Computed values

- indium trifluoride (InF3) in Pm-3m, same cell size and shape as ScF3: PBEsol (remark: without LO-TO splitting) highest Γ-point phonon frequency 662 cm⁻¹
- ZrSc2N2 in R-3m: r²SCAN L* 77, color coordinate a* 0.00, color parameter b* 6, CIE 1976 a,b chroma 6
- molybdenum diboride (MoB2) in I41/amd: MACE-MPA-0 (machine-learned potential) bulk modulus 307 GPa; vs experiment: MoB2 (R-3m): bulk modulus 314 GPa (powder, synchrotron XRD in diamond anvil cell to 24.1 GPa)
- C in Fd-3m, interstitial Mg: r²SCAN with HSE06 band edges (remark: further charges may be stable) emission FWHM at room temperature for electron capture in charge state +2 0.67 eV
- CoBaTeO6 in C2, temperature: 600 K: r²SCAN+U lattice contribution to the thermal conductivity along a within one grain of size 100 nm 3.2 W/m-K, lattice thermal conductivity κL of an individual 100 nm crystallite along the b axis 2.7 W/m-K, intragrain lattice thermal conductivity along c for a grain size of 100 nm 1.5 W/m-K
- NpZnRbTe3 in Cmcm: r²SCAN+rVV10 density of states effective mass for electrons 0.50 m_0, conduction-band effective DOS at room temperature 8.9e+18 cm⁻³, splitting between the lowest CB and the next like-spin CB 0.20 eV, absolute energy difference between the majority- and minority-spin conduction band edges 0.27 eV, mh* 0.58 m_0, valence band DOS mass 1.1 m_0
- ThNaKBr6 in P-31c: r²SCAN+rVV10 shifted to the HSE06 gap RI (long-wavelength limit) 1.72, ε_inf 2.97, real refractive index (589 nm) 1.75, long-wavelength birefringence 0.006, birefringence value (Δn) at λ = 589 nm 0.007, Abbe number (νd) 33
- Mg2AuScO4 in P-3m1: HSEsol theoretical VBM–CBM gap 3.11 eV
- SnPd in P63/mmc: r²SCAN bulk modulus 118 GPa
- BiSr4Te2Br in I4/mmm: r²SCAN+rVV10 Bi 6s orbital occupancy per atom 1.8, VBM-referenced center of mass of the occupied Bi 6s partial DOS -9.36 eV, Bi 6p orbital occupancy per atom 5.0, VBM-referenced center of mass of the occupied Bi 6p partial DOS -0.64 eV, Te 5s orbital occupancy per atom 1.8, VBM-referenced center of mass of the occupied Te 5s partial DOS -10.66 eV
- ordered Na0.5Li0.5ZnBr3 in C2/c: r²SCAN+rVV10 energy offset between the first and second valence bands 0.17 eV
- WTa2C3 in P63mc: PBEsol formation enthalpy -0.48 eV per atom
- Au2AgIn in I4/mmm: r²SCAN shortest Au–Ag distance 2.91 Å, shortest Au–In distance 2.91 Å
- MnCrVNb in F-43m: r²SCAN Mn 3d orbital occupancy per atom 5.8, occupied Mn 3d band center relative to the Fermi level -2.03 eV
- 6H-TcBaO3: r²SCAN mean Bader atomic volume of barium 21.4 Å³, mean Bader atomic volume of technetium 10.2 Å³, mean Bader atomic volume of oxygen 12.0 Å³
- NaYPO4F in C2/m: r²SCAN (remark: without LO-TO splitting) highest Γ-point phonon frequency 1085 cm⁻¹
- fcc gold in Fm-3m, B hopping between interstitial positions: r²SCAN migration barrier in all three dimensions 0.61 eV
- Bi2Te3 in R-3m: HSE06+D3 theoretical VBM–CBM gap 0.63 eV; vs experiment: band gap 0.13 eV (rhombohedral tetradymite, earlier experiments)
- LaAgAl in C2/m: r²SCAN L* 80, color coordinate a* -3, color parameter b* 4, CIE 1976 a,b chroma 5
- Li3InAs2O8 in C2/m: r²SCAN effective mass of electrons along the crystallographic b axis 0.37 m_0, electron effective mass m* along a direction tilted 12° from the reciprocal axis a* 0.48 m_0, electron effective mass in a direction tilted 12 degrees from the c axis 0.58 m_0
- cadmium orthoarsenate (Cd3(AsO4)2) in P21/c: r²SCAN with HSE06 band edges p-type doping limit above the VBM 1.80 eV, n-type pinning energy below the conduction band minimum -0.43 eV
- InAuSr in P-6m2: r²SCAN D(EF) with spin-orbit interaction 0.52 per eV per atom
- ZnCu2CrN in P4/mmm: RPA@PBEsol (remark: doubtful: it includes the strain energy of another functional's geometry) formation enthalpy 0.14 eV per atom
- La5Pd2In19 in P4/mmm: r²SCAN mean Bader atomic volume of lanthanum 23.5 Å³, mean Bader atomic volume of palladium 21.9 Å³, mean Bader atomic volume of indium 26.8 Å³